First-principles data

LC-ωPBE run on zinc-blende SiGe [F-43m], +3.6% biaxial strain in the (111) plane finished: calculated band gap = 5.08 eV [measured: Si0.5Ge0.5 (alloy, amorphous): optical gap = 1.45 eV (film, hydrogenated a-Si,Ge:H, about 50 at.% Ge, glow discharge, Tauc plot)]
DFT (r2SCAN) run on HfLaO6Ta [P-31c, #163] finished: minimum Ta–O interatomic distance = 1.99 Å, minimum Hf–O interatomic distance = 2.08 Å, minimum La–O interatomic distance = 2.47 Å
r2SCAN+rVV10 run on Zn(NO3)2·2H2O [P21/c, #14] finished: average volume per atom = 9.2 Å^3/atom [measured: volume = 9.81 Å³/atom (diffraction)]
r2SCAN+rVV10 shifted to the HSE06 gap run on C12H14Cl4N4O2Pt [P-1, #2] finished: energy at which direct absorption first reaches 1 per micrometre = 2.82 eV, calculated absorption onset relative to the band gap = 0.08 eV, energy at which direct absorption first reaches 10 per micrometre = 3.00 eV, optical absorption coefficient for vertical transitions at a wavelength of 589 nm = 0.00 per μm, η_max of an ideal 0.5 μm thick solar cell (direct transitions only) = 5.7 %
hybrid DFT (HSE06) run on Au2SiTe3 [Imm2] finished: calculated band gap = 0.00 eV
DFT (r2SCAN) run on CoPrSi [P4/nmm, #129] finished: bulk modulus B = 61 GPa
DFT (r2SCAN) run on K3Na2IrO6 [C2/m] finished: plasma frequency = 0.92 eV, rms electron group velocity at E_F = 0.91 ×10⁵ m/s, ρ_0λ product = 55.8 ×10⁻¹⁶ Ω m², minimum plasma frequency = 0.85 eV, maximum Drude plasma frequency = 1.01 eV, product of resistivity and electron mean free path along the most favourable axis = 47.4 ×10⁻¹⁶ Ω m²
DFT (r2SCAN) run on FePt (iron platinum) [C2/m, #12] finished: interband ε_2 at 0.5 eV = 46, interband ε_2 at 0.75 eV = 39, interband ε_2 at 1 eV = 31, interband ε_2 at 1.25 eV = 28, interband ε_2 at 1.5 eV = 29, interband ε_2 at 2 eV = 23
DFT (r2SCAN) run on C5Hf4Nb [R-3m, #166] finished: G = 204 GPa, Young's modulus of elasticity = 484 GPa
hybrid DFT (HSE06) run on Tl2YPuS4 [P2/m] finished: calculated band gap = 2.27 eV
an index that was given by hand run on cation-ordered orthorhombic zinc titanium nitride, gap: HSE06, wavelength: 248, period: 100, width: 30, height: 150 (remark: with an index that was given by hand) finished: wire grid polarizer contrast ratio at 248 nm = 48.0 dB, WGP transmittance at 248 nm = 42 %, n_film(248 nm) = 2.73, film extinction coefficient at 248 nm = 1.50
DFT (r2SCAN) run on BeO [F-43m] finished: average Be Bader charge = 1.75 e, average O Bader charge = -1.75 e
DFT (r2SCAN) run on GdAgSi [P-62m], (0001) surface, ending in Ag3Si2 over Gd3Si finished: work function = 4.75 eV
r2SCAN shifted to the HSE06 gap run on BeF6HgRb [C2, #5] finished: calculated absorption onset relative to the band gap = 0.10 eV, energy at which direct absorption first reaches 10 per micrometre = 2.07 eV, optical absorption coefficient for vertical transitions at a wavelength of 589 nm = 13 per μm, η_max of an ideal 0.5 μm thick solar cell (direct transitions only) = 11.2 %
DFT (r2SCAN) run on chalcopyrite CuBSe2 [I-42d] finished: specific heat c at T = 300 K = 0.372 J/g·K
r2SCAN+rVV10 with HSE06 band edges run on R-3m PdCoO2(0001) on P4/mmm Ca3BN3(110) (remark: this method failed a lab check: a barrier's change between two metals on one substrate) finished: electron Schottky barrier = -0.04 eV, hole Schottky barrier = 1.33 eV
DFT (r2SCAN) run on FeIr6Ti [P4/mmm, #123] finished: principal EFG component V_zz at the Ti site = -0.39 ×10²¹ V/m², EFG asymmetry parameter η at the Ti site = 0.12, absolute value of the nuclear quadrupole coupling constant of titanium = 2.34 MHz, highest Ti NQR frequency = 0.501 MHz, principal EFG component V_zz at the Fe site = -0.81 ×10²¹ V/m², EFG asymmetry parameter η at the Fe site = 0.95
r2SCAN+U run on BiNiO6Ta [P42nm, #102] finished: calculated smallest valence-to-conduction band separation at the same k-point = 1.76 eV, calculated SOC-corrected band gap = 1.75 eV
r2SCAN+U run on Al2AsMnO8 [Cmmm, #65] finished: average Mn Bader charge = 2.08 e, average Al Bader charge = 2.60 e, average As Bader charge = 2.94 e, average O Bader charge = -1.28 e
DFT (r2SCAN) run on As2GdNi4 [P42/mnm, #136] finished: plasma frequency = 2.75 eV, rms electron group velocity at E_F = 2.46 ×10⁵ m/s, ρ_0λ product = 17.7 ×10⁻¹⁶ Ω m², minimum plasma frequency = 2.37 eV, maximum Drude plasma frequency = 3.40 eV, product of resistivity and electron mean free path along the most favourable axis = 13.0 ×10⁻¹⁶ Ω m²
DFT (r2SCAN) run on CoNi2 [C2/m, #12] finished: heat of formation = 0.07 eV atom⁻¹
DFT (r2SCAN) run on Ag5Al3La2 [P-4m2, #115] finished: lightness (L*) = 82, CIELAB a* (+ red, − green) = 2, CIELAB b* = 11, CIE 1976 a,b chroma = 11
r2SCAN+U run on Co3O16P4V [Pm, #6] finished: magnetic moment per atom = 0.08 μB/atom
r2SCAN+rVV10 run on Cl16Hg3Tl10 [I4/m, #87] finished: energy separation between the two highest valence bands = 0.00 eV
r2SCAN+rVV10 shifted to the HSE06 gap run on Br6CuIK2 [I4/mmm, #139] finished: n(0) = 3.85, ε_∞ = 14.8, birefringence in the long-wavelength limit = 2.400, refractive-index anisotropy at 589 nm = 1.383, energy at which direct absorption first reaches 1 per micrometre = 0.67 eV
DFT (r2SCAN) run on IrPdScZn [F-43m, #216] finished: average Sc Bader charge = 1.62 e, average Ir Bader charge = -1.33 e, average Pd Bader charge = -0.67 e, average Zn Bader charge = 0.38 e
PBEsol with spin–orbit coupling run on Ir2LaSi2 [P4/nmm, #129] finished: electrical resistivity along the a axis at 300 K = 31 micro-ohm cm, ρ_c(300 K) = 190 micro-ohm cm
r2SCAN+rVV10 run on RbSe6 [C2/c, #15] finished: mean Bader atomic volume of rubidium = 25.4 Å3, mean Bader atomic volume of selenium = 29.2 Å3
r2SCAN+rVV10 run on F8H11N [P21/c, #14] finished: principal EFG component V_zz at the N site = 0.22 ×10²¹ V/m², EFG asymmetry parameter η at the N site = 0.39, absolute value of the nuclear quadrupole coupling constant of nitrogen = 0.107 MHz, highest N NQR frequency = 0.091 MHz
DFT (r2SCAN) run on F8KNp [P4/nmm, #129] finished: minimum Np–F interatomic distance = 2.06 Å, minimum K–F interatomic distance = 2.82 Å
DFT (r2SCAN) run on InKS2 [R-3m, #166] finished: elastic tensor component C11 = 90.7 GPa, elastic tensor component C12 = 39.7 GPa, elastic tensor component C13 = 27.6 GPa, elastic tensor component C33 = 83.5 GPa, elastic tensor component C44 = 26.8 GPa, elastic tensor component C14 = 4.6 GPa
DFT (r2SCAN) run on Pt2TiW [Cmmm, #65] finished: bulk modulus B = 270 GPa